Computed values

| formula | space group | case | method | remark | result | observed |
|---|---|---|---|---|---|---|
| ZrTi2InC | P4/mmm, #123 | - | DFT (r2SCAN) | - | states at the Fermi level 0.45 per eV per atom | - |
| Sr3LaTiNb3O12 (02-21) | R-3m, #166 | - | DFT (r2SCAN) | - | surface energy 1.3 J/m² | - |
| amorphous Si46Al31Mg23 oxide | - | - | r2SCAN+rVV10 | a learned potential made the glass; this method failed its lab check; its conductivities tend to be low | Allen-Feldman thermal conductivity at 300 K 1.06 W/(m K); thermal diffusivity at 300 K 0.505 mm²/s | - |
| CsTlZnF4 | P2_1/m, #11 | - | DFT (r2SCAN) | - | energy of formation -2.5 eV per atom | - |
| SrHgNb2O7 | Imma | - | hybrid DFT (HSE06) | - | energy of formation -2.5 eV per atom | - |
| pyrochlore scandium pyrosilicate | Fd-3m, #227 | silicon vacancy | r2SCAN with HSE06 band edges | further charges may be stable | transition level above valence band (+1/0) 1.14 eV; transition level below conduction band (+1/0) 4.53 eV; transition level above valence band (0/-3) 2.03 eV; transition level below conduction band (0/-3) 3.65 eV; transition level above valence band (-3/-4) 2.32 eV; transition level below conduction band (-3/-4) 3.36 eV | - |
| Ti2Pt2InBi | I-42d, #122 | at 300 K | DFT (r2SCAN) | - | lattice thermal conductivity 8.5 W/(m K); isotopically pure lattice thermal conductivity 8.5 W/(m K); lattice thermal conductivity in 100 nm grains 3.9 W/(m K); lattice thermal diffusivity 4.4 mm²/s; isochoric heat capacity 1.92 MJ/(m³ K); heat capacity weighted anharmonic linewidth percent of frequency 0.64 | - |
| Au2AgZn | P4/mmm, #123 | at 3 GPa | DFT (PBEsol) | - | volume 16 Å³ per atom | - |
| InGeS3 | P-31m, #162 | neutral sulfur vacancy, S-rich | HSE06+D3 | - | defect formation energy 1.8 eV | - |
| MgCoGe | P4/nmm, #129 | - | r2SCAN+rVV10 | - | bulk modulus 95 GPa | - |
| Li2CdO2 | P-3m1 | - | DFT (r2SCAN) | - | energy above hull 0.0 meV/atom; cohesive energy 3.67 eV/atom; density 5.21 g/cm³ | - |
| YFeAl | Amm2, #38 | - | DFT (r2SCAN) | - | energy of formation -0.3 eV per atom | - |
| film of Fdd2 Sr3P4(100) on P-3m1 calcium magnesium nitride (0001), fit 2 | - | - | r2SCAN+rVV10 with HSE06 band edges | - | valence offset (film less substrate) -0.231 eV; conduction offset (film less substrate) -2.04 eV | - |
| LuCuSn | P6_3/mmc, #194 | - | DFT (r2SCAN) | - | permittivity at 633 nm (ε1) -5.8; permittivity at 633 nm (ε2) 19 | - |
| Ca2(SO3)(SO4) | P-1, #2 | electron carriers | HSE06 + spin-orbit coupling | - | highest power factor over relaxation time (300 K) 13 ×10¹⁰ W/(m K² s); highest power factor over relaxation time (600 K) 21 ×10¹⁰ W/(m K² s); highest power factor over relaxation time (900 K) 25 ×10¹⁰ W/(m K² s) | - |
| KNa2P | Pmmn, #59 | - | DFT (r2SCAN) | - | computed band gap 0.7 eV | - |
| Lu3CuO6 | P-1 | - | HSE12 | - | computed band gap 2.6 eV | - |
| β-TaON | P21/c | - | QSGW with the vertex | - | band gap by QSGW with the vertex 3.47 eV; least direct gap by QSGW with the vertex 3.72 eV | band gap = 2.4 eV (powder, diffuse reflectance), smallest direct gap = 2.67 eV (powder, optical) |
| Ga34Ge3S35 | Cm, #8 | - | HSE06+D3 | - | computed band gap 1.4 eV | - |
| nickel orthogermanate | Fd-3m, #227 | - | r2SCAN+U (on a learned potential's structures, which DFT didn't relax again where its forces were small, with any size correction from that potential's own relaxations) | here with no correction for the supercell's size | migration barrier for O by vacancies in all three directions 1.32 eV | - |
| Sr2GaSi2 | C2/m | - | DFT (r2SCAN) | - | electrons per atom (filled shells, Ga 4s) 1.2; band centre from the Fermi level (filled shells, Ga 4s) -7.12 eV; electrons per atom (filled shells, Ga 4p) 2.7; band centre from the Fermi level (filled shells, Ga 4p) -2.81 eV; electrons per atom (filled shells, Si 3p) 3.4; band centre from the Fermi level (filled shells, Si 3p) -2.65 eV | - |
| LiFeI4 | P-42c, #112 | - | r2SCAN+U+rVV10 | - | energy above hull 64 meV/atom; density 4.17 g/cm³; formation energy with spin-orbit coupling -0.596 eV/atom | - |
| ordered Sr0.25Ca0.75TiO3 | Pm, #6 | - | DFT (r2SCAN) | - | energy above hull 11 meV/atom; cohesive energy 6.48 eV/atom; density 4.32 g/cm³ | - |
| lanthanum fluoroselenide | P6_3/mmc, #194 | selenium vacancy, in the growth that favours it most | r2SCAN with HSE06 band edges | further charges may be stable | formation energy with Fermi level at valence band top (charge +2) -3.13 eV; formation energy with Fermi level at valence band top (charge +1) -0.83 eV | - |
| ordered ZnSn0.5Si0.5As2 | I-4, #82 | - | DFT (r2SCAN) | - | computed least direct gap 0.98 eV | - |
| Er8CoGa3 | P6_3mc, #186 | - | DFT (r2SCAN) | - | bulk modulus 64 GPa | - |
| Sb2S6O21 | P-1, #2 | nitrogen incorporated on the oxygen sublattice, site 2i at 0.38 0.09 0.09 | r2SCAN+rVV10 with HSE06 band edges | - | unpaired electrons (charge +1) 0.00; unpaired electrons (charge 0) 1; unpaired electrons (charge -1) 0.00 | - |
| BaAg3Ga | Imma | - | DFT (r2SCAN) | - | energy of formation -0.2 eV per atom | - |
| VCr8 (001) | I4/mmm, #139 | - | DFT (r2SCAN) | - | surface energy 2.5 J/m² | - |
| nickel(IV) fluoride | C2/m, #12 | - | r2SCAN+U+rVV10 | - | density 4.12 g/cm³; states at Fermi level 0.287 per eV per atom | - |
| monoclinic thallium gallium selenide | - | - | r2SCAN+rVV10 | - | energy of formation -0.7 eV per atom | - |
| PbCuPdF6 | C2, #5 | - | r2SCAN+U | - | field gradient Vzz (Pb) 16.6 ×10²¹ V/m²; field gradient's asymmetry (Pb) 0.04; field gradient Vzz (Cu) -23.4 ×10²¹ V/m²; field gradient's asymmetry (Cu) 0.03; quadrupole coupling size (Cu) 124 MHz; highest NQR line (Cu) 62.3 MHz | - |